## ZrMoSi2 (R-3m, #166), on the lattice of ZrTaSi2
r²SCAN results
calculated electronic band gap: 0.0 eV

## LiGaSi2O6 (Cc, #9)
r²SCAN results
calculated electronic band gap: 4.9 eV

## Ti6Ni7Ge6 (Cm, #8), no spin
GGA-PBE results
calculated electronic band gap: 0.0 eV

## rock-salt silver(I) bromide (Fm-3m, #225)
HSE06 results
calculated electronic band gap: 2.0 eV
measured: band gap = 2.5 eV (powder, UV-vis diffuse reflectance)

## lithium hexahydroaluminate (R-3, #148)
HSE06@PBE results
calculated electronic band gap: 4.6 eV

## PbI2 (Pmma)
r2SCAN+rVV10 results
calculated electronic band gap: 0.8 eV
measured: PbI2 (P-3m1): band gap = 2.3 eV

## strontium zinc silicate (P-42_1m, #113)
an optimally tuned hybrid with spin-orbit coupling results
calculated electronic band gap: 7.5 eV

## BST50 (Fm-3m, #225), -1.6% uniaxial strain along [001]
GGA-PBE results
calculated electronic band gap: 1.8 eV
measured: Ba0.5Sr0.5TiO3 (alloy, Pm-3m): optical gap = 3.96 eV (film)

## half-Heusler TiPdGe
TASK results
calculated electronic band gap: 0.9 eV

## ordered Ga0.2Al0.8Sb (Cm, #8)
r²SCAN results
calculated electronic band gap: 1.3 eV
measured: Ga0.2Al0.8Sb (alloy, F-43m): band gap = 1.49 eV (300 K, cast ingot, p-type 8.6e17 to 2.8e18 cm-3, optical)

## Be2P2S6 (C2/m, #12)
HSE06 results
calculated electronic band gap: 3.1 eV

## InGaS3 (C2/m, #12), -0.5% biaxial strain in the (001) plane
HSE06@PBE results
calculated electronic band gap: 1.8 eV
measured: unstrained InGaS3 (P61): band gap = 2.73 eV (imaging spectroscopic ellipsometry)